At the DFT (r2SCAN) level, LaMg5P4 (No. 164) shows a bulk modulus of 69 GPa.
According to r²SCAN+rVV10, CuIn5Se4S4 (No. 216) has a bulk modulus of 74 GPa.
According to DFT (PBEsol), In2BAsSb2 (I-4m2) has a bulk modulus of 60 GPa.
According to DFT (r2SCAN), KNi4Be2As2 (No. 139) has a bulk modulus of 68 GPa.
At the PET-OMAD-S (machine-learned potential) level, SiC7 (No. 215) shows a bulk modulus of 336 GPa.
Experimentally, CdS (P63mc) has a bulk modulus of 60.7 GPa. At the Stillinger-Weber (force field) level, wurtzite CdS (P63mc) shows a bulk modulus of 61 GPa.
At the DFT (PBEsol) level, K4Mg4SbP3 (I4mm) shows a bulk modulus of 28 GPa.
According to MACE-MPA-0 (machine-learned potential), In2GaN3 (No. 71) has a bulk modulus of 176 GPa.